formula; symmetry; system; method; calculated direct band gap [eV]; expt.
wurtzite zinc telluride; P63mc; +2.4% biaxial strain in the (0001) plane; evGW0@r2SCAN; 2.285; ZnTe (P63mc): band gap = 2.3 eV (nanostructure, micro-photoluminescence of single nanowires at room temperature)